r2SCAN+rVV10 run on AgC2N3 (space group P3121) finished: net magnetic moment = 0.00 μB per atom
r2SCAN+rVV10 run on Al1 Cs1 O4 Ti1 (space group I-4, tetragonal) finished: net magnetic moment = 0.00 μB per atom
HSE06 run on orthorhombic strontium difluoride finished: net magnetic moment = 0.00 μB per atom
r²SCAN run on TiAl3-type VPt3 finished: net magnetic moment = 0.00 μB per atom [experimental value: saturation moment per atom = 0.025 μB (4.2 K, high-field magnetization to 150 kOe)]
r²SCAN run on Mn6Pt9Ga4 (space group P4/mmm) finished: net magnetic moment = 0.00 μB per atom
r2SCAN+rVV10 run on H2 Nb1 O6 U1 (space group Cm, monoclinic) finished: net magnetic moment = 0.00 μB per atom
r²SCAN run on Br1 Cu1 Fe2 S3 (space group Cm, monoclinic) finished: net magnetic moment = 0.00 μB per atom
r²SCAN run on Cs2AuSn2 (space group Cmcm) finished: net magnetic moment = 0.00 μB per atom
r²SCAN run on Ba2ZnTeO6 (space group R-3m) finished: net magnetic moment = 0.00 μB per atom
r2SCAN+U+rVV10 run on CoPtI4 (space group P42/mcm) finished: net magnetic moment = 0.00 μB per atom
PBE run on C1 O5 Pr2 (space group Ama2, orthorhombic) (remark: 4f moments left out) finished: net magnetic moment = 0.00 μB per atom
r²SCAN run on O6 Os1 Pb1 Tl2 (space group R-3, rhombohedral) finished: net magnetic moment = 0.00 μB per atom